Within r2SCAN+U, Mg3O16V8Zn (C2, no. 5) (T = 300 K) is found to have a frequency below which heat is carried in 100 nm grains (50%) of 101 cm-1 and a frequency below which heat is carried in 100 nm grains (90%) of 226 cm-1.
Within r²SCAN, Ba3IrO5 (Immm) is found to have an energy of formation of -2.27 eV per atom.
PtSSc2 (Cmcm, no. 63) was studied in r²SCAN (remark: metallic, and in good metals electrons carry most of the heat), where its bulk over shear modulus equals 2.26, its longitudinal sound speed equals 5.07 km/s, its transverse sound speed equals 2.67 km/s, its mean sound speed equals 2.99 km/s, its Debye temperature equals 336 K and its minimum lattice thermal conductivity equals 0.83 W/(m K).
Within r²SCAN, Mo3Pu2Si4 (P21/c, no. 14) is found to have an electrons per atom (filled shells, Si 3p) of 2.5 and a band centre from the Fermi level (filled shells, Si 3p) of -3.39 eV.
Within r2SCAN+rVV10, La4SSe2Sn (Imma, no. 74) is found to have an elastic constant (C44) of 24.4 GPa, an elastic constant (C55) of 22.8 GPa and an elastic constant (C66) of 74.2 GPa.
Within r²SCAN, BaSrMg2F8 (I-4) is found to have an electron density of states mass of 0.53 m_e, an effective density of conduction states at 300 K of 9.8e+18 per cm³, a distance to the next conduction band of 1.80 eV, a hole mass of 11 m_e, a hole density of states mass of 20 m_e and an effective density of valence states at 300 K of 2.2e+21 per cm³.
Within r²SCAN, P4Sc8Se3 (C2/m, no. 12) is found to have a volume of 20.3 Å³ per atom.
Cl12NiRb4Sb (Cmmm, no. 65) was studied in r2SCAN+U+rVV10, where its energy above hull equals 13 meV/atom, its density equals 3.27 g/cm³ and its formation energy with spin-orbit coupling equals -1.496 eV/atom.
Within r2SCAN+rVV10, PuRbSe4Si (P-1, no. 2) is found to have a net moment of 0.71 μB per atom.
Cs2ZrGe3O9 (P63/m) was studied in r2SCAN shifted to the HSE06 gap, where its onset of direct absorption at 1 per μm equals 6.12 eV, its calculated onset above band gap equals 0.47 eV, its onset of direct absorption at 10 per μm equals 6.68 eV, its direct absorption at 589 nm equals 0.00 per μm and its efficiency of an ideal solar cell 0.5 μm thick by direct absorption equals 0.0 %.
Experimentally, NaNbO3 (Pbcm) has a band gap of 3.78 eV (295 K, spectroscopic ellipsometry). P-phase sodium metaniobate (using the r²SCAN-relaxed structure) was studied in PBEsol with its own U and V, where its calculated band gap equals 3.33 eV.
C2H4ONF (P-1, no. 2) was studied in r2SCAN+rVV10 shifted to the HSE06 gap, where its refractive index at long wavelengths equals 1.56, its electronic permittivity equals 2.43, its refractive index at 589 nm equals 1.57, its birefringence at long wavelengths equals 0.238, its birefringence at 589 nm equals 0.252 and its Abbe number equals 57.
Hf7O16Zr (P1, no. 1) was studied in r²SCAN, where its field gradient Vzz (Zr) equals 4.39 ×10²¹ V/m², its field gradient's asymmetry (Zr) equals 0.97, its quadrupole coupling size (Zr) equals 18.7 MHz and its highest NQR line (Zr) equals 4.96 MHz.
Within r²SCAN, Am2Ba4In2O11 (Amm2, no. 38) is found to have a calculated band gap of 0.92 eV.
Within r2SCAN+rVV10, P42/mnm MgSb2O6(100) on P42/mnm MgF2(100) is found to have a work of separation of 2.27 J/m², a shortest distance across of 1.97 Å and an interface dipole of 0.439 eV.
Within r2SCAN+rVV10, chalcopyrite copper gallium ditelluride (I-42d, no. 122) (remark: without LO-TO splitting) is found to have a top optical phonon of 210 cm⁻¹.
Rh4SbZn3 (I4/mmm, no. 139) was studied in LDA (VWN), where its density of states within about 0.2 eV of the Fermi level equals 0.224 states/eV per atom.
Within r²SCAN, CuS7SiTb3 (P63, no. 173) is found to have an elastic constant (C11) of 137 GPa, an elastic constant (C12) of 43.9 GPa, an elastic constant (C13) of 55.7 GPa, an elastic constant (C33) of 101 GPa and an elastic constant (C44) of 41.1 GPa.
Within r²SCAN, Ag3AsCa3P2 (P-62m, no. 189) is found to have a mean Bader basin volume (Ca) of 13.5 Å³, a mean Bader basin volume (Ag) of 21.1 Å³, a mean Bader basin volume (As) of 24.9 Å³ and a mean Bader basin volume (P) of 27.5 Å³.
LaMoO4 (Cmcm) (at 600 K) was studied in r2SCAN+U, where its frequency below which heat is carried (50%) equals 61 cm-1 and its frequency below which heat is carried (90%) equals 479 cm-1.
Within r²SCAN, Ti3PdAl2C (Fd-3m) is found to have a unscreened plasma energy of free electrons of 1.55 eV, a lowest plasmon of 17.84 eV, a plasmonic quality −ε1/ε2 at 633 nm of 0.10, a sunlight absorbed by an opaque piece of 46 %, a daylight through a 10 nm film of 30 % and a mean interband ε2 from 800 to 2500 nm of 41.
Within r2SCAN+rVV10, trigonal Ag2BaS2 (0001) on trigonal La2O3 (0001) is found to have a work of separation of 0.665 J/m², a shortest distance across of 2.40 Å and an interface dipole of 0.416 eV.
Within r²SCAN, BeCu2GeS4 (I-42m, no. 121) is found to have a hole mass (in the ab plane) of 0.75 m_e and a hole mass (along c) of 0.72 m_e.
O6P4S4 (I-4c2, no. 120) was studied in r2SCAN+rVV10, where its calculated least direct gap slope with log volume equals 3.24 eV and its hydrostatic bulk modulus equals 10.0 GPa.
Co2MnMo (P4/mmm, no. 123) was studied in r²SCAN, where its electrons per atom (filled shells, Mo 4d) equals 5.5, its band centre from the Fermi level (filled shells, Mo 4d) equals -2.91 eV, its electrons per atom (filled shells, Mn 3d) equals 5.6, its band centre from the Fermi level (filled shells, Mn 3d) equals -2.61 eV, its electrons per atom (filled shells, Co 3d) equals 7.7 and its band centre from the Fermi level (filled shells, Co 3d) equals -2.59 eV.
Within r²SCAN, HfTi3P2 (I4mm) is found to have a shear modulus of 90.2 GPa, a Young's modulus of 228 GPa, a Poisson ratio of 0.27, a density of 6.91 g/cm³, a hydrostatic bulk modulus of 162 GPa and a universal anisotropy index of 0.47.
Co4Mn2Zn3 (P-3m1, no. 164) was studied in r²SCAN, where its calculated band gap equals 0.00 eV.
Within r²SCAN, Mg3TiPd4 (P4/mmm) is found to have an elastic constant (C11) of 107 GPa, an elastic constant (C12) of 104 GPa, an elastic constant (C13) of 97.7 GPa, an elastic constant (C33) of 129 GPa, an elastic constant (C44) of 58.0 GPa and an elastic constant (C66) of 58.9 GPa.
Al2CuF2O7Si2 (Pnma, no. 62) was studied in r²SCAN, where its mean phonon frequency (Cu) equals 219 cm-1, its mean phonon frequency (Al) equals 444 cm-1, its mean phonon frequency (Si) equals 594 cm-1, its mean phonon frequency (O) equals 547 cm-1 and its mean phonon frequency (F) equals 369 cm-1.
AgAlCuIr (F-43m, no. 216) (at the lattice parameters of IrPdCuAl) was studied in GGA-PBEsol, where its density of states within about 0.2 eV of the Fermi level equals 0.342 states/eV per atom and its mean Fermi velocity equals 7.619 10⁵ m/s.
In experiments on unstrained GeO2 (phase not stated), the static permittivity is 7.44 (in the basal plane, 298 K, infrared). alpha-quartz germanium(IV) oxide (P3121, no. 152) (+3% biaxial strain parallel to (0001), zero out-of-plane strain) was studied in SG4, where its static permittivity equals 6.1.
CdHg3STe3 (Amm2, no. 38) (under biaxial strain of +2% in the (001) plane) was studied in r²SCAN, where its volume equals 33.3 Å³ per atom.